Calculated properties

With optB88-vdW, we obtain for skutterudite IrAs3 a volume of 19.9 Å³ per atom. In experiments on it, the volume is 18.97 Å³/atom (diffraction). Calculations on GdMgCuAs2 (space group P3m1) with DFT (r2SCAN) yield an electron mass (in the ab plane) of 0.59 m_e and an electron mass (along c) of 0.69 m_e. Calculations on BiCd2O2(AsO4) (space group Cmc21) with hybrid DFT (HSE06) yield a calculated least direct gap of 3.75 eV. Calculations on VMo3 (space group Fm-3m) with DFT (r2SCAN) yield a unscreened plasma energy of free electrons of 7.49 eV, a lowest plasmon of 11.18 eV, a plasmonic quality −ε1/ε2 at 633 nm of 0.04, a sunlight absorbed by an opaque piece of 34 %, a daylight through a 10 nm film of 15 % and a mean interband ε2 from 800 to 2500 nm of 37. With DFT (r2SCAN), we obtain for Sr2AlGeP(010) surface (space group P21/m, No. 11) (8.5 Å film) a surface energy of 0.70 J/m². With DFT (r2SCAN), we obtain for Ce3Y5N8 (space group R-3m) a mean Bader charge (Ce) of 1.81 e, a mean Bader charge (Y) of 1.93 e and a mean Bader charge (N) of -1.88 e. With MS0, we obtain for Mo2GaC MAX phase (-0.8% uniaxial strain along [0001]) a volume of 13.1 Å³ per atom. With DFT (r2SCAN), we obtain for Ni15InAl4 (space group P4/mmm, No. 123) an electrons per atom (filled shells, Al 3p) of 2.4 and a band centre from the Fermi level (filled shells, Al 3p) of -4.34 eV. Calculations on Y2AuGa3 (space group P3m1, No. 156) with DFT (r2SCAN) yield a states at Fermi level with spin-orbit coupling of 0.20 per eV per atom. Calculations on V2Mo (space group P63/mmc, No. 194) with DFT-PBEsol (remark: doubtful: the average over energy may be far from the value at the Fermi level itself, and can even change the other way) yield a density of states within about 0.4 eV of the Fermi level of 1.010 states/eV per atom. Calculations on Sc5AsSe4 (space group Immm, No. 71) with DFT (r2SCAN) yield an electrons per atom (filled shells, Se 4p) of 4.8 and a band centre from the Fermi level (filled shells, Se 4p) of -5.25 eV. Calculations on Y(SeO3)Br (space group Pnma, No. 62) with r²SCAN shifted to the HSE06 gap yield a refractive index at 589 nm (along a) of 1.83, a refractive index at 589 nm (along b) of 1.86 and a refractive index at 589 nm (along c) of 1.93. With DFT (r2SCAN), we obtain for La3CuGa10 (space group Pmmm) an electrons per atom (filled shells, Ga 4s) of 1.0, a band centre from the Fermi level (filled shells, Ga 4s) of -6.80 eV, an electrons per atom (filled shells, Ga 4p) of 2.1 and a band centre from the Fermi level (filled shells, Ga 4p) of -3.12 eV. Calculations on W2Rh3Ir3 (space group P-6m2, No. 187) with DFT (r2SCAN) yield an energy of formation of -0.34 eV per atom. With DFT (r2SCAN), we obtain for Mg4Sn5 (space group I4/mmm, No. 139) a states at Fermi level with spin-orbit coupling of 0.45 per eV per atom. With DFT (r2SCAN), we obtain for Sc3Ni2Ga (space group P4/mmm, No. 123) a nearest neighbours (Sc–Ni) of 2.71 Å and a nearest neighbours (Sc–Ga) of 2.89 Å. Calculations on YCu2 on AlN(000-1) with DFT (r2SCAN) yield an interface energy of 1.33 J/m². Calculations on K2CuVS4 (space group Fddd, No. 70) with r²SCAN + spin-orbit coupling (remark: The undoped crystal's own electrons and holes change the coefficient by 10 μV/K or more up to 10¹⁸ per cm³ at 900 K, and the second set's often at heavier doping and lower temperature too. Those values hang on the gap, and on giving electrons and holes the same relaxation time. r2SCAN usually makes a gap too narrow. HSE06 gives these bands a gap of 2.29 eV) yield a undoped Seebeck coefficient with scattering by density of states (900 K) of 309 μV/K. Calculations on HfPt (space group Pmma, No. 51) with PET-OMat-S (machine-learned potential) yield an energy of formation of -1.01 eV per atom. In the lab, HfPt (Cmcm) shows a formation enthalpy of -226 kJ/mol (experimental value quoted from Gachon et al.). Calculations on A15 Nb3Sn (space group Pm-3n) with DFT (r2SCAN) yield a nearest neighbours (Nb–Nb) of 2.65 Å and a nearest neighbours (Nb–Sn) of 2.97 Å. Calculations on RbSmCdCl6 (space group P-31c) with r²SCAN+rVV10 yield a volume of 32.0 Å³ per atom. With r²SCAN+rVV10, we obtain for C12H10O4S2 (space group P-1, No. 2) a mean electron mass of 3.60 electron masses. With DFT (r2SCAN), we obtain for Pd2In3 (space group P-3m1, No. 164) (-2.4% biaxial strain in the (0001) plane) a lowest optical phonon at the zone centre (negative if imaginary) of 97.53 cm⁻¹. Calculations on Li3Sc2USe6 (space group C2/m, No. 12) with r²SCAN shifted to the HSE06 gap yield a refractive index at 589 nm (at 20° from b) of 2.01, a refractive index at 589 nm (at 20° from a) of 2.12 and a refractive index at 589 nm (perpendicular to the ab plane) of 2.56.